When rock-salt LaS (Fm-3m, #225) is calculated with DFT (r2SCAN), the bulk resistivity at room temperature is 18 micro-ohm cm. When it is measured, the resistivity is 30 μΩ cm (NaCl type).
We ran DFT (r2SCAN) on CaMg2Al20 intermetallic (P3m1, #156) and found that its E_f is 0.0 eV/atom.
When Nb2O5 (niobium oxide) (P4_12_12, #92) is calculated with an independent-particle absorption spectrum (r²SCAN, shifted to HSE06's gap), the Δn at 589 nm is 0.071, the real refractive index (589 nm) is 2.23 and the calculated optical absorption edge minus bandgap is 0.99 eV. In the lab, Nb2O5 (B, C2/c) shows a refractive index of 2.64 (at 632.8 nm).
When BiSiF6 (R32, #155) is calculated with r²SCAN+rVV10, the magnetic moment per atom is 0.0 μ_B/atom.
We ran DFT (r2SCAN) on NaC6 (sodium carbide) (P6_3/mmc, #194) and found that its E_f is 0.0 eV/atom.
When ScInAl2N4 (scandium indium aluminum nitride) (P4mm, #99) is calculated with DFT (PBEsol) (remark: doubtful), the electron effective mass is 0.26 m0.
We ran DFT (r2SCAN) on Cu3Au-type HfRh3 and found that its average volume per atom is 15 Å³ per atom. In experiments on it, the volume is 14.96 Å³/atom (diffraction).
We ran Boltzmann equation in PET-OMat, on a structure that the potential relaxed and DFT didn't on HfNiGe (hafnium nickel germanide) (F-43m, #216) (temperature: 300) and found that its fractional contribution of the wave-like channel to κph at T = 300 K from the BTE using a machine-learning potential (MLP) is 0.0 %, its relative contribution of four-phonon processes to the scattering of heat-carrying modes at 300 K, from the Boltzmann transport equation with a machine-learned potential is 3 % and its mean free path above which phonons carry half of the heat at 300 K (Boltzmann transport, machine-learned potential) is 120.9 nm.